Computed values

monoclinic Ga₂O₃, defect pair of substitutional carbon on the oxygen site and substitutional zirconium on the gallium site by HSE (remark: C_O–Zr_Ga(+5) has rearranged away from the named sites; C_O–Zr_Ga(+5) may not be converged; shallow levels aren't counted) -> most positive stable charge state 5 e
Sr₄MnRuO₈ (P4/mmm, tetragonal) by r2SCAN+U -> average atomic basin volume of strontium from Bader analysis 16.1 Å³, average atomic basin volume of manganese from Bader analysis 6.8 Å³, average atomic basin volume of ruthenium from Bader analysis 9.9 Å³, average atomic basin volume of oxygen from Bader analysis 13.2 Å³
CaTaWO₆ (P4₂nm, tetragonal) by r2SCAN+U -> Curie temperature (Tc) 16 K, MFA critical temperature T_c 20 K, paramagnetic Curie temperature θ_p 20 K, spin wave (SW) bandwidth W_SW 15 meV, spin-wave stiffness 56 meV Å², exchange stiffness A 0.20 pJ/m
ScTiZn₆ (P6̄m2, hexagonal) by r²SCAN -> ε′(633 nm) -1.2, imaginary part of the dielectric constant at a wavelength of 633 nm 17
NiGa₂S₄ (I4̄, tetragonal) by MACE-MPA-0 (machine-learned potential) (remark: without LO-TO splitting) -> highest phonon wavenumber at q = 0 (without LO–TO splitting) 313 cm-1; vs observed: NiGa2S4 (trigonal layered, P-3m1): highest zone-centre phonon 450 cm⁻¹ (single crystal, Raman scattering)
TbCoO₃ (Pnma, orthorhombic) by r2SCAN+U -> atomic volume 10.3 Å³ per atom; vs observed: volume 10.42 Å³/atom (diffraction)
Gd3MnAlS7 (P63) by r²SCAN (remark: without LO-TO splitting) -> highest phonon wavenumber at q = 0 (without LO–TO splitting) 478 cm-1
LaTiVO₆ (P1̄, triclinic) by r²SCAN -> density ρ 4.52 g/cm^3, energy above the convex hull of competing phases 39 meV per atom, cohesive energy per atom 6.63 eV atom⁻¹
HgZn₂Te₃ (Cc, monoclinic), substitutional iron on the zinc site, 4a position (0.0, 0.42, 0.0), optimal growth conditions for forming this defect by r2SCAN+rVV10 with HSE06 band edges (remark: further charges may be stable) -> formation energy at the VBM for charge state +1 0.09 eV, formation energy at the VBM for charge state 0 0.40 eV, formation energy at the VBM for charge state -1 1.66 eV
Ge2SeS (Pmc21) by r²SCAN -> density ρ 4.54 g/cm^3, energy above the convex hull of competing phases 46 meV per atom, cohesive energy per atom 3.53 eV atom⁻¹
c-BN, defect pair of substitutional oxygen on the nitrogen site and a nitrogen vacancy by HSE (remark: O_N–v_N can rearrange into a lower defect) -> metastable (+2/+1) CTL above the VBM 3.17 eV, metastable (+2/+1) CTL below the CBM 2.62 eV, metastable (+1/0) CTL above the VBM 2.90 eV, metastable (+1/0) CTL below the CBM 2.89 eV
Rb₃Al₂GaBi₃H₃ (R3, rhombohedral) by evGW@r2SCAN -> calculated VBM–CBM gap 1.12 eV